Simulation summary

| Formula | Symmetry | Case | Method | Average volume per atom [Å³ per atom] | measured |
|---|---|---|---|---|---|
| α-MoO3 | Pnma | - | HSE12s+SOC | 12.8 | volume 12.68 Å³/atom (diffraction) |
| BaScZn2 | P4/mmm | - | r2SCAN meta-GGA | 24.6 | - |
| Al3InAs4 | Amm2 | - | vdW-DF-cx | 24.3 | - |
| C8H20N2O10 | P21/c | - | r²SCAN+rVV10 | 8.2 | - |
| K2SrSb2O7 | I4/mmm | - | DFT (PBEsol) | 14.3 | - |
| lithium zinc thiophosphate (LiZnPS4) | I-4 | - | r2SCAN meta-GGA | 21.3 | volume 20.96 Å³/atom (diffraction) |
| InTi4SbN2 | P-6m2 | - | r2SCAN meta-GGA | 14.5 | - |
| cobalt thiophosphate (CoPS3) | C2/m | - | rev-vdW-DF2 | 17.4 | - |
| HfLi2RbCsSe4 | P2 | - | r²SCAN+D3(BJ) | 30.1 | - |
| TaFr2Br6 | Fm-3m | - | r²SCAN+rVV10 | 35.0 | - |
| K2Pa2NpSe6 | C2/m | - | r²SCAN+rVV10 | 32.5 | - |
| AlAgSiS4 | I-4 | - | r2SCAN meta-GGA | 22.0 | - |
| BiFexAl1−xO3 (x = 0.5) | R3c | disordered solid solution | r²SCAN+U | 11.9 | - |
| Zn3Co | I4/mmm | - | r2SCAN meta-GGA | 12.7 | - |
| PdPt3Hf4 | Pm | - | DFT (PBEsol) | 18.3 | - |
| Ag3CsTe2 | C2/m | - | r²SCAN+rVV10 | 29.5 | - |
| Si4Ge2SnC | Cm | - | r2SCAN meta-GGA | 20.1 | - |
| digallium trisulfide (Ga2S3) | I41md | +1% uniaxial strain along [001] | r2SCAN meta-GGA | 24.6 | unstrained Ga2S3 (Cc): volume 21.34 Å³/atom (294 K, diffraction) |
| RuCrV6 | P4/mmm | - | PET-OMat-S (machine-learned potential) | 13.1 | - |
| CuNi | Pm-3m | - | DFT-LDA | 10.4 | - |
| nickel monosilicide (NiSi) | Pmmm | - | r2SCAN meta-GGA | 10.9 | NiSi (Pnma): volume 12.10 Å³/atom (diffraction) |
| InY6Ge2Te3 | C2/m | - | r²SCAN+rVV10 | 28.1 | - |
| chalcopyrite AgGaSe2 | I-42d | at 1.5 GPa | LAK | 25.7 | AgGaSe2 (I-42d) at ambient pressure: volume 24.26 Å³/atom (diffraction) |
| BaSiP2O8 | C2/m | -2.4% biaxial strain in the (001) plane | HSE06 hybrid DFT | 12.1 | - |
| LiAg4H5 | I4/m | - | HSE06 hybrid DFT | 11.1 | - |
| HfTiPdAg | P4mm | - | r2SCAN meta-GGA | 17.5 | - |
| Ni6EuS8 | R-3 | - | r2SCAN meta-GGA | 16.5 | - |
| U3PdNa4N8 | C2/m | - | r2SCAN meta-GGA | 14.3 | - |
| AuPd2Pt | P4/mmm | - | HSEsol | 15.1 | - |
| Pd2In2AuSb | R-3m | - | r2SCAN meta-GGA | 20.5 | - |
| Ni3AsS | Pmc21 | - | PET-OMat-S (machine-learned potential) | 14.0 | - |
| B1 aluminium nitride | - | - | HSE06+D3 | 8.0 | AlN (P63mc): volume 10.43 Å³/atom (diffraction) |